## La3TeO9B (P63, no. 173)
r2SCAN shifted to the HSE06 gap results
direct-transition absorption onset at α = 1 × 10⁴ cm⁻¹: 5.73 eV
calculated absorption edge offset above E_g: 0.23 eV
direct-transition absorption onset at α = 10 × 10⁴ cm⁻¹: 6.07 eV
direct optical absorption coefficient α at λ = 589 nm: 0.00 per μm
η_max of an ideal 0.5 μm thick solar cell (direct transitions only): 0.0 %

## Ag1.083Cu1.917AsS4 (Pmn21, no. 31), random substitutional alloy
HSE06 results
calculated band-gap bowing: 0.54 eV

## wurtzite zinc sulphide (P63mc, no. 186), Fe incorporated on the Zn sublattice
HSE06 results
charge-state transition level (+/0) referenced to the VBM: 0.58 eV
charge-state transition level (+/0) under the CBM: 2.86 eV
charge-state transition level (0/-) referenced to the VBM: 3.26 eV
charge-state transition level (0/-) under the CBM: 0.18 eV
expt.: ZnS (phase not stated): defect level above the valence band 1.75 eV (for Fe, single donor (0/+))

## SbTe3 (Pmmm, no. 47)
r2SCAN+rVV10 results
average volume per atom: 31.4 Å^3/atom

## L12 Pt3Y
vdW-DF2 results
formation energy: -1.09 eV atom⁻¹
expt.: formation enthalpy -347.6 kJ/mol (direct synthesis calorimetry)

## MgWO4(010)/Ge(111) interface, coincidence cell 2
r2SCAN+rVV10 results
work of separation: 0.539 J/m^2
minimum interfacial distance: 2.07 Å
interface dipole Δ: -0.760 eV

## TaON (C2/m)
r2SCAN results
lattice thermal conductivity along the a axis at 300 K from the Boltzmann transport equation with r2SCAN: 6.73 W m-1 K-1
κ_lat,b (300 K, BTE, r2SCAN): 12.30 W m-1 K-1
lattice thermal conductivity κ_L in the c direction at 300 K from the phonon BTE with the r2SCAN functional: 6.79 W m-1 K-1
phonon mean-free-path at a normalised accumulated thermal conductivity of 0.5 at 300 K (Peierls–Boltzmann equation, r²SCAN): 44.6 nm
lattice contribution to the thermal conductivity at 300 K (directional average, single isotope per element, r2SCAN + BTE): 8.63 W m-1 K-1
four-phonon scattering rate of heat-carrying phonons normalized to their total rate at 300 K (Boltzmann equation, r2SCAN functional): 7.0 %

## MgAg2F8 (P21/c, no. 14), at 300 K
r2SCAN results
intragranular κ_lat along the a axis (grain size 100 nm): 2.2 W m-1 K-1
grain-interior phonon thermal conductivity parallel to b at 100 nm grain size: 0.97 W m-1 K-1
lattice contribution to the thermal conductivity along c within one grain of size 100 nm: 1.8 W m-1 K-1

## C6H2N14O4 (P21/c, no. 14)
r2SCAN+rVV10 results
electron m* at 2° relative to the a axis: 4.3 m_e
electron effective mass along [010]: 13 m_e
electron effective mass in a direction tilted 2 degrees from the perpendicular to the ab plane: 21 m_e

## ScTi3Ru6Si2 (Immm), (010) surface
r2SCAN results
surface energy: 2.44 J/m^2

## MnZn3Se4(102) surface (I-42m, no. 121), MnZn3Se4 termination above MnZn3Se4, from the bulk band edges
HSE06 results
E_vac − E_VBM: 6.26 eV

## AlGa3Ni9Mn3 (Pm-3m, no. 221)
r2SCAN results
average atomic basin volume of manganese from Bader analysis: 10.6 Å3
average atomic basin volume of nickel from Bader analysis: 12.7 Å3
average atomic basin volume of gallium from Bader analysis: 11.9 Å3
average atomic basin volume of aluminum from Bader analysis: 6.5 Å3